Simulation summary

When the (010) SrLaIr₂Ge₄ surface [Amm2, no. 38] (8.8 Å film) is calculated with PBEsol, the density of states within about 0.2 eV of the Fermi level is 0.666 states/eV per atom.

When Ca₂Ni₄RhSb₃ [P4̄m2, no. 115] is calculated with r²SCAN, the states at Fermi level with spin-orbit coupling is 0.79 per eV per atom.

When Mg₂GaVN₄ [Pmn2₁, no. 31] is calculated with r2SCAN shifted to the HSE06 gap, the refractive index at 589 nm (along a) is 2.50, the refractive index at 589 nm (along b) is 2.38 and the refractive index at 589 nm (along c) is 2.49.

When GaTe0.5Se0.5 (alloy, monoclinic, C2/m) is measured, the band gap is 1.8 eV (nanostructure, photoluminescence). We ran r2SCAN+D4 on a neutral Ga vacancy (V_Ga) (next to 1 Ga and 3 Se) in ordered GaTe₀.₅Se₀.₅ [P6̄m2, no. 187] (32-atom cell) (remark: doubtful: the moment doesn't fit the electron count, so bands are partly filled on this k-mesh) and found that its calculated widest gap near the Fermi level is 0.282 eV and its calculated gap between filled and empty levels is 0.000 eV.

We ran HSEsol on a neutral O vacancy (V_O) (site 2 of 2) in Cs₄O₅At [I4, no. 79] (30-atom cell) (remark: doubtful: the average over energy may be far from the value at the Fermi level itself, and can even change the other way) and found that its density of states within about 0.4 eV of the Fermi level is 0.187 states/eV per atom.

When PtSi [C2/m, no. 12] is calculated with HSE06, the density of states within about 0.2 eV of the Fermi level is 0.203 states/eV per atom.

When Ti2CuNi3Al2 [P-4m2] is calculated with MACE-MPA-0 (machine-learned potential), the lowest optical phonon at the zone centre (negative if imaginary) is 61.97 cm⁻¹.

We ran r2SCAN with HSE06 band edges on a H interstitial defect (Hᵢ) in CaAu₂O₄ [I4₁/a, no. 88] and found that its transition level above valence band (+1/0) is 2.31 eV and its transition level below conduction band (+1/0) is 1.04 eV.

We ran HSE06 on the (001) surface of ScAgTe2 [P-421m] (9.1 Å film) and found that its surface energy is 0.3 J/m².

When HgCd₃₅Te₂₄Se₁₂ [P4̄m2, no. 115] is calculated with r2SCAN+rVV10, the density is 5.83 g/cm³ and the cohesive energy is 2.48 eV/atom.

When Zn substituting for Co in RhCo8S8 [I4/mmm] (1 in 16) is calculated with r²SCAN, the substitution energy is 0.8 eV.

We ran r²SCAN on NpRh₃ [Pm3̄m, no. 221] and found that its permittivity at 633 nm (ε1) is -8.9 and its permittivity at 633 nm (ε2) is 26.

When ordered Cs₁.₅K₀.₅AgP [Pm, no. 6] is calculated with PBEsol, the transverse speed of sound in a polycrystal is 1.317 km/s and the elastic Debye temperature is 138.5 K.

We ran r2SCAN+rVV10 on the (11-22) surface of SnIr2O6 [P-31m] and found that its surface energy is 1.8 J/m².

We ran PBE+D3 on CsCl-type TmCd and found that its formation energy is -0.3 eV per atom.

When Sb2Se2S [R-3m] is calculated with r2SCAN+rVV10, the exfoliation energy is 19.2 meV/Å², the exfoliation energy is 53 meV/atom and the layer ionisation energy is 5.58 eV.